First-principles data

With rev-vdW-DF2, we obtain for SnMoS2Se2 (space group P-3m1) a formation energy of -0.42 eV per atom.

Calculations on tetragonal Al<sub>2</sub>CuLiS<sub>4</sub> (space group I-4) with DFT (PBEsol) (remark: without LO-TO splitting) yield a maximum zone-center phonon frequency (no LO-TO splitting) of 434 cm^-1.

With r2SCAN meta-GGA, we obtain for tetragonal Cd<sub>2</sub>SSe (space group I4<sub>1</sub>/amd) (at p = 2 GPa) a mean atomic volume of 21.1 Å³ per atom.

Calculations on NpNi2Si2 (space group I4/mmm) (+1.5% biaxial strain in the (110) plane) with DFT (PBEsol) yield a mean atomic volume of 14.6 Å³ per atom.

Calculations on Ag₃CeBi₂ (space group P-3m1) with DFT-LDA yield a mean atomic volume of 22.7 Å³ per atom.

Calculations on monoclinic ZnSn<sub>2</sub>PbS<sub>4</sub> (space group Cm) (-3% biaxial strain parallel to (100)) with DFT (PBEsol) yield a strain energy of 7.817 meV atom⁻¹ and a direction-averaged in-plane stress σ<sub>ip</sub> (positive for tension) of -1.768 GPa.

Calculations on triclinic CoSnF<sub>6</sub>·6H<sub>2</sub>O (space group P-1) with r2SCAN+U+rVV10 yield an effective mass of electrons of 0.73 m₀.

With r2SCAN+rVV10, we obtain for triclinic C<sub>22</sub>H<sub>24</sub>Cl<sub>2</sub>N<sub>2</sub>O<sub>4</sub> (space group P-1) a computed bandgap of 1.84 eV.

With r2SCAN meta-GGA, we obtain for monoclinic Zn<sub>3</sub>LaSi<sub>2</sub> (space group C2/m) an unscreened Drude plasma energy of 3.47 eV, a smallest principal Drude plasma energy ħω_p of 3.13 eV, a lowest plasmon energy of 14.08 eV, a plasmonic quality factor −ε<sub>1</sub>/ε<sub>2</sub> at 633 nm of 0.03, a solar energy absorption of an opaque layer of 41 % and a daylight transmission at 10 nm thickness of 20 %.

With r2SCAN meta-GGA, we obtain for monoclinic GaZn<sub>2</sub>Ba<sub>3</sub> (space group C2/c) a mean Bader charge on barium atoms of 1.00 e, a mean Bader charge on zinc atoms of -0.92 e and a mean Bader charge on gallium atoms of -1.17 e.

Calculations on tetragonal Al<sub>2</sub>InZnMg (space group I4mm) with DFT (PBEsol) yield a D(E) averaged from about 0.2 eV below to about 0.2 eV above E<sub>F</sub> of 0.255 states/eV per atom.

With HSE06 hybrid DFT, we obtain for Hf interstitial migration in monoclinic ZrO<sub>2</sub> (space group P2<sub>1</sub>/c) (monoclinic, q = +2) a migration energy barrier along the [1 0 0] direction of 2.46 eV.

With r2SCAN meta-GGA, we obtain for Ni alloyed with Zr (T = 900 K) a free energy of solute segregation to grain boundaries of -1.08 eV, a solute segregation energy at the strongest trapping site of -1.24 eV and a volume change per solute atom of 9.91 Å3.

With r2SCAN + spin-orbit coupling, we obtain for hole transport in tetragonal CdY<sub>2</sub>Ge<sub>2</sub> (space group P4/mbm) (remark: The undoped crystal's own electrons and holes change the coefficient by 10 μV/K or more up to 10²¹ per cm³ at 300 K, up to 10²¹ at 600 K and up to 10²¹ at 900 K, and the second set's often at heavier doping and lower temperature too. Those values, of which some even have their sign reversed, hang on the overlap, and on giving electrons and holes the same relaxation time. r2SCAN can close a real gap. HSE06 gives these bands no gap) a (PF/τ)_max (600 K) of 0.11 ×10¹⁰ W/(m K² s) and a (PF/τ)_max (900 K) of 1.2 ×10¹⁰ W/(m K² s).

Calculations on tetragonal Bi<sub>3</sub>Ba<sub>5</sub>O (space group I4/mcm) with r2SCAN+rVV10 yield an n-type DOS effective mass of 4.4 m₀, an effective conduction band density of states (300 K) of 2.3e+20 cm^-3, a ΔE to next CB (same spin) of 0.00 eV, an effective hole mass of 1.0 m₀, a m<sub>dh</sub>* of 2.5 m₀ and an effective density of states in the valence band at 300 K of 1e+20 cm^-3.

With PET-OMAD-S (machine-learned potential), we obtain for Sc2Te3 (space group C2/c) (at 6 GPa) a lowest ω<sub>opt</sub>(Γ) (< 0 if imaginary) of 38.01 cm^-1.

Calculations on orthorhombic Ca<sub>3</sub>SbP (space group Pnma) with r2SCAN+rVV10 yield a shear modulus G of 22.7 GPa, a Young's modulus of elasticity of 57.9 GPa, a Poisson coefficient of 0.27, a D<sub>calc</sub> of 2.99 g/cm³, a K of 42.7 GPa and a universal elastic anisotropy index of 0.15.

With DFT (PBEsol), we obtain for tetragonal MnMgGe (space group P4/nmm) a mean atomic volume of 15.7 Å³ per atom. In the lab, MnMgGe (P4/nmm) shows a volume of 17.14 Å³/atom (diffraction).

Calculations on tetragonal BaC<sub>4</sub>O<sub>4</sub> (space group I4/mcm) with r2SCAN meta-GGA yield an average second-order on-site IFC of Ba atoms of 94 N/m, an average second-order on-site IFC of C atoms of 779 N/m and an average second-order on-site IFC of O atoms of 381 N/m.

With r2SCAN meta-GGA, we obtain for cubic Sm<sub>2</sub>O<sub>3</sub> (space group Ia-3) a mean Bader charge on samarium atoms of 2.16 e and a mean Bader charge on oxygen atoms of -1.44 e.

Calculations on rhombohedral GaCo<sub>8</sub>Hf<sub>3</sub> (space group R3m) with r2SCAN + spin-orbit coupling yield a magnetic anisotropy constant K of 0.68 MJ/m³, a magnetic anisotropy energy (MAE) of 0.084 meV per magnetic atom, a μ₀H_K of 2.5 T, a hardness parameter κ of 1.36, a BH_max limit of 92 kJ/m³ and a total spin magnetisation (μ₀M_spin) of 0.68 T.

Calculations on Al<sub>Hf</sub>-Ta<sub>Hf</sub> in ZrHfO<sub>4</sub> (space group Pc) (compositionally ordered alloy) with r2SCAN meta-GGA (remark: some electrons of Al_Hf–Ta_Hf(-5) may be the host's own; Al_Hf–Ta_Hf(-5) may not be converged; some electrons of Ta_Hf(-4) may be the host's own) yield a binding energy of the complex (isolated defects minus complex) for (Al<sub>Hf</sub>–Ta<sub>Hf</sub>)[5−] from Al<sub>Hf</sub>[−] + Ta<sub>Hf</sub>[4−] of -0.18 eV.

Calculations on rhombohedral La<sub>3</sub>Ba<sub>5</sub>Te<sub>8</sub> (space group R-3m) with r2SCAN+rVV10 yield a PDOS(E<sub>F</sub>) of barium 5d orbitals per eV per atom of Ba of 0.50, a PDOS(E<sub>F</sub>) of lanthanum 5d orbitals per eV per atom of La of 1.07, a PDOS(E<sub>F</sub>) of lanthanum 4f orbitals per eV per atom of La of 0.17, a PDOS(E<sub>F</sub>) of tellurium 5s orbitals per eV per atom of Te of 0.002 and a PDOS(E<sub>F</sub>) of tellurium 5p orbitals per eV per atom of Te of 0.051.

Calculations on orthorhombic Mn<sub>6</sub>Ta<sub>5</sub>Hf (space group Cmmm) with r2SCAN meta-GGA yield a bandgap calculated with spin–orbit coupling (SOC) of 0.00 eV.